First-principles data

Q: What does r²SCAN give for SrLaCu3 (Cmcm, No. 63)?
A: The bulk modulus is 30 GPa.

Task: estimate the r²SCAN result for Ba3Si2B6O16 (P-1).
Answer: bulk modulus 87 GPa

Q: What does r²SCAN give for Nb4MoS8 (P6_3/mmc, No. 194)?
A: The bulk modulus is 94 GPa.

Task: estimate the r²SCAN result for MnFeRuGa (Cm, No. 8).
Answer: bulk modulus 163 GPa

Q: What does r²SCAN give for NbP2 (C2/m, No. 12)?
A: The bulk modulus is 160 GPa.

Q: What does r²SCAN+U give for LiMn2O4 (C2/m, No. 12)?
A: The bulk modulus is 132 GPa.
Experimentally, LiMn2O4 (cubic spinel, Fd-3m) has a bulk modulus of 119 GPa (powder, 300 K, high-pressure synchrotron XRD).

Task: estimate the r²SCAN+U result for PbCo(SeO3)2 (Pna2_1, No. 33).
Answer: bulk modulus 60 GPa

Task: estimate the r²SCAN result for CaAu8Zn4 (I4/mmm, No. 139).
Answer: bulk modulus 113 GPa

Task: estimate the r²SCAN result for LaMgPd4In2 (R-3m, No. 166).
Answer: bulk modulus 96 GPa

Q: What does r²SCAN+U give for CoCrF6 (P-1, No. 2)?
A: The bulk modulus is 44 GPa.

Q: What does r²SCAN+rVV10 give for RuS (P4/nmm, No. 129)?
A: The bulk modulus is 67 GPa.

Task: estimate the r²SCAN+rVV10 result for Ca2MnSb2 (Cmc21).
Answer: bulk modulus 40 GPa

Task: estimate the r²SCAN result for B6C (R-3m).
Answer: bulk modulus 236 GPa

Q: What does GGA-PBEsol give for Co2Pd2Ni (I4mm, No. 107)?
A: The bulk modulus is 219 GPa.

Task: estimate the r²SCAN result for PrCuO2 (R-3m).
Answer: bulk modulus 114 GPa

Q: What does r²SCAN give for La3RuPb (Cmcm, No. 63)?
A: The bulk modulus is 44 GPa.

Task: estimate the r²SCAN result for Na3RhH6 (Pnma, No. 62).
Answer: bulk modulus 30 GPa

Q: What does r²SCAN give for LiCu2VSe4 (P-42m)?
A: The bulk modulus is 24 GPa.

Task: estimate the r²SCAN+D4 result for Bi3AsTe6 (R3m, No. 160).
Answer: bulk modulus 28 GPa

Q: What does r²SCAN give for Y3Sn4 (Cmcm)?
A: The bulk modulus is 66 GPa.

Q: What does r²SCAN+rVV10 give for BaSi2S5 (Fd-3m, No. 227)?
A: The bulk modulus is 36 GPa.

Task: estimate the r²SCAN result for Sr3In2GeSi (Imm2, No. 44).
Answer: bulk modulus 42 GPa

Task: estimate the r²SCAN result for SrAu2ZnSn (I-4m2).
Answer: bulk modulus 72 GPa

Q: What does r²SCAN+rVV10 give for C10H10N4O2 (C2/c, No. 15)?
A: The bulk modulus is 13 GPa.